Q: What unit-cell volume has been measured for PH3O4 (P212121, Z = 8, 295 K, diffraction)?
A: 555.3 Å³, or 8.68 Å³ per atom.

Task: give the experimental result for Nb2Pb2Se4O15 (C2/c, Z = 4, 293 K, diffraction).
Answer: unit-cell volume 1421 Å³, or 15.45 Å³ per atom

Task: give the experimental result for FeAsH4O6 (Pbca, Z = 8, 293 K, diffraction).
Answer: unit-cell volume 931.4 Å³, or 9.70 Å³ per atom

Task: give the experimental result for K2HgCl4 (Pnma, Z = 4, diffraction).
Answer: unit-cell volume 856.9 Å³, or 30.60 Å³ per atom

Task: give the experimental result for Li3Si3Ag2 (P42/nnm, Z = 2, diffraction).
Answer: unit-cell volume 226 Å³, or 14.12 Å³ per atom

Q: What unit-cell volume has been measured for KAs (P212121, Z = 8, diffraction)?
A: 545.7 Å³, or 34.11 Å³ per atom.

Q: What unit-cell volume has been measured for Mo3Sb7 (Im-3m, Z = 4, polycrystal, diffraction)?
A: 875.9 Å³, or 21.90 Å³ per atom.

Q: What unit-cell volume has been measured for PuPd3 (Pm-3m, 4 atoms per cell, diffraction)?
A: 68.67 Å³, or 17.17 Å³ per atom.

Task: give the experimental result for ZrAg (P4/nmm, Z = 2, diffraction).
Answer: unit-cell volume 79.41 Å³, or 19.85 Å³ per atom

Q: What unit-cell volume has been measured for ZnC2O6N4H8 (P-1, Z = 2, 293 K, diffraction)?
A: 408.1 Å³, or 9.72 Å³ per atom.

Q: What unit-cell volume has been measured for P2H18C4N2O9 (P-1, 70 atoms per cell, diffraction)?
A: 609.2 Å³, or 8.70 Å³ per atom.

Task: give the experimental result for NdNiIn (Fe2P type, P-62m, 9 atoms per cell).
Answer: unit-cell volume 192.9 Å³, or 21.44 Å³ per atom

Task: give the experimental result for TbB2 (hexagonal, P6/mmm, Z = 1).
Answer: unit-cell volume 35.96 Å³, or 11.99 Å³ per atom

Task: give the experimental result for Cs2CuCl4 (Pnma, 28 atoms per cell, powder XRD).
Answer: unit-cell volume 919.8 Å³, or 32.85 Å³ per atom

Q: What unit-cell volume has been measured for Mn2Sb (P4/nmm, 6 atoms per cell, 295 K, powder X-ray diffraction)?
A: 108.8 Å³, or 18.13 Å³ per atom.

Q: What unit-cell volume has been measured for CoH16C6N2Cl4 (C2/c, 116 atoms per cell, 293 K, diffraction)?
A: 1272 Å³, or 10.96 Å³ per atom.